Computed values

Formula & Symmetry & System & experiment & Theory & Result \\
\hline
Ra$_2$AcSbO$_6$ & I4/m & - & - & r2SCANh & volume per atom 17.2 A^3/atom \\
(105) Ir$_2$BeB$_2$ surface & I4/mmm & - & - & GGA-PBE & surface energy γ 2.49 J/m² \\
ZnSiN2 & R3m & +4.5% biaxial strain in the (11-20) plane, other dimensions held & - & GGA-PBEsol & strain energy per atom 48.78 meV atom⁻¹; average in-plane stress (tensile positive) 15.27 GPa \\
Li$_2$CoCl$_4$ & Fd$\bar{3}$m & - & - & r2SCAN+U & density 2.58 g/cm³; energy relative to the most stable decomposition products 18 meV atom⁻¹ \\
Mg$_{13}$Ni$_2$Pb$_2$ & Immm & - & - & r²SCAN & ΔH$_f$ -0.05 eV/atom \\
DyScOS$_2$ & Pnma & temperature: 300 & - & Boltzmann equation in PET-OMat, on a structure that the potential relaxed and DFT didn't & mean lattice thermal conductivity κ$_L$ at 300 K (BTE, machine learning potential) 3.61 W/m-K; lattice thermal conductivity along the most conductive direction at 300 K from the Boltzmann transport equation with a machine-learned potential 6.00 W/m-K; lowest principal lattice thermal conductivity (LTC) at 300 K from a phonon BTE calculation with a machine learning potential (MLP) 1.87 W/m-K; lattice thermal conductivity anisotropy ratio κ$_{max}$/κ$_{min}$ at 300 K (BTE, machine-learned potential) 3.20; directionally averaged lattice thermal conductivity κ$_L$ of the isotopically pure crystal at 300 K from the phonon BTE with an ML potential 3.62 W/m-K; mean relative phonon linewidth at 300 K (BTE, machine-learning potential) 1.7 % \\
CuSiO$_2$F$_2$ & Cmcm & - & - & r2SCAN+rVV10 & largest atom-resolved magnetic moment 0.71 μB; magnetic polarization J 0.00 T; energy change from FM to the most stable non-FM ordering -15 meV per magnetic atom \\
CaYSi$_4$N$_7$ & P6$_3$ & - & - & an estimate of Ce³⁺'s light (PBEsol ΔSCF and a learned potential's force constants, scaled to measurement) & est. Ce(III) 5d-to-4f transition energy in emission 2.07 eV \\
RbKZnBr$_4$ & Cmcm & - & - & r²SCAN & density 3.21 g/cm³; energy relative to the most stable decomposition products 26 meV atom⁻¹; cohesive energy (E$_{coh}$) 2.80 eV/atom \\
fluorite-type LuH$_2$ & - & - & volume 10.62 Å³/atom (diffraction) & MACE-MPA-0 (machine-learned potential) & volume per atom 10.5 A^3/atom \\
Pb$_3$LaO$_4$Cl & I4mm & - & - & r2SCAN+rVV10 & magnetization M 0.00 Bohr magnetons per atom \\
K$_4$CuOF$_4$ & P4/nmm & - & - & r²SCAN & density 3.01 g/cm³; cohesive energy (E$_{coh}$) 3.82 eV/atom \\